{"compound": "P2ScY2", "space_group": "No. 127", "method": "r2SCAN meta-GGA", "yttrium 4d occupation number per atom": 2.2, "scandium 3d occupation number per atom": 1.8, "Sc 3d-band center vs. E_F (occupied states) [eV]": -1.87, "phosphorus 3p occupation number per atom": 3.9, "P 3p-band center vs. E_F (occupied states) [eV]": -3.54}
{"compound": "monolayer SnS2 in contact with W(100)", "method": "r²SCAN+rVV10 with HSE06 band edges", "remark": "the sheet didn't stay whole; this method failed a lab check: a barrier's change between two contacts, against spectra", "Schottky barrier height for electrons [eV]": 0.849, "Schottky barrier height for holes [eV]": 1.614}
{"compound": "PdSe4Te2", "space_group": "No. 65", "method": "r²SCAN+rVV10", "average Bader charge of Pd [e]": 0.31, "average Bader charge of Te [e]": 0.44, "average Bader charge of Se [e]": -0.30}
{"compound": "amorphous Ta59Nb23Al18", "method": "r2SCAN meta-GGA", "remark": "a learned potential made the glass", "mass density ρ_m [g/cm^3]": 12.273, "mean coordination number": 12.613, "average bond length d_avg [angstrom]": 2.960, "formation energy per atom [eV per atom]": 0.027}
{"compound": "rubidium iron molybdate", "space_group": "No. 164", "method": "PBE+U", "Fe spin magnetic moment m_s [μ_B]": 3.97, "experimental value": "RbFeMo2O8 (P-3): ordered moment 3.9 μB (for Fe, 2 K, neutron diffraction)"}
{"compound": "NaAgMn2Cl6", "space_group": "R3", "method": "r²SCAN+U", "ab-plane hole mass [mₑ]": 5.7, "hole mass parallel to the c-axis [mₑ]": 6.3}
{"compound": "Ir4La6Pd", "space_group": "No. 121", "method": "r2SCAN meta-GGA", "lanthanum 5d occupation number per atom": 2.1, "La 5d-band center vs. E_F (occupied states) [eV]": -2.44, "lanthanum 4f occupation number per atom": 0.2, "La 4f-band center vs. E_F (occupied states) [eV]": -2.07, "iridium 5d occupation number per atom": 8.1, "Ir 5d-band center vs. E_F (occupied states) [eV]": -2.32}
{"compound": "Co3Fe2Mn3", "space_group": "No. 25", "method": "SevenNet-l3i5 (machine-learned potential)", "average volume per atom [Å^3/atom]": 10.6}